Task: estimate the HSE06 hybrid DFT result for an O vacancy in ZnSO4 [Pnma] (8d site (0.12, 0.07, 0.33)) (remark: further charges may be stable; By its imaginary polar vibration the perfect crystal would distort at 0 K, and these numbers are for the undistorted form).
Answer: (+2/0) thermodynamic transition level above the valence band edge 2.19 eV and (+2/0) thermodynamic transition level below the conduction band edge 4.04 eV

Task: estimate the HSE06 hybrid DFT result for Cu4ZrS4 [I-42m].
Answer: calculated minimum direct energy gap 2.93 eV and calculated energy gap including spin-orbit interaction 2.75 eV

Q: What does PET-OMAD-S (machine-learned potential) give for MoPtCu [P-6m2]?
A: The lowest zone-centre optic mode frequency (negative when imaginary) is 83.88 cm^-1.

Task: estimate the r2SCAN meta-GGA result for CrB-type TaB.
Answer: pressure coefficient dω/dp of the highest optical phonon 3.8 cm-1/GPa, mode Grüneisen parameter γ of the highest optical phonon 1.92, lowest mode Grüneisen constant from 50 cm-1 upwards 1.43 and volumetric elastic modulus 300 GPa
Measurements on it find a bulk modulus of 302 GPa (compression measurement).

Task: estimate the r2SCAN meta-GGA result for InGaPAs [Pmm2] ((001)-plane biaxial strain: -1.6%).
Answer: conduction-band effective mass 0.07 m₀

Q: What does r2SCAN meta-GGA give for monoclinic Cu2SiS3 [Cc]?
A: The stiffness matrix element C46 is 12.6 GPa.

Q: What does HSE06 hybrid DFT give for Ga5P3Sb2 [R3m] (on the lattice of In5P3Sb2)?
A: The calculated band gap is 0.00 eV.

Q: What does r2SCAN meta-GGA give for MgPtAu2O4 [P2/m]?
A: The ΔH_f is -1.07 eV per atom.

Task: estimate the HSE06 hybrid DFT result for CaCdSiO4 [Pnma].
Answer: calculated band gap 4.22 eV

Task: estimate the r2SCAN meta-GGA result for CdSiAsP [I212121].
Answer: largest squared electromechanical coupling factor for thickness-shear vibration 0.4 %, largest effective transverse piezoelectric coefficient of a clamped film 0.16 C/m2 and energy-harvesting figure of merit FOM_max 0.2 GPa

Task: estimate the r2SCAN+rVV10 result for Ba2AgAs3 [Fmmm].
Answer: unscreened Drude plasma frequency ħω_p 2.46 eV, minimum unscreened ħω_p over polarizations 1.25 eV, lowest plasmon excitation energy 10.67 eV, α_s (opaque sample) 60 %, daylight transmission at 10 nm thickness 34 % and spectral width of the hyperbolic regime 0.06 eV

Task: estimate the r2SCAN meta-GGA result for Ni21Zn2B20 [I4/mmm].
Answer: D(E_F) 0.27 per eV per atom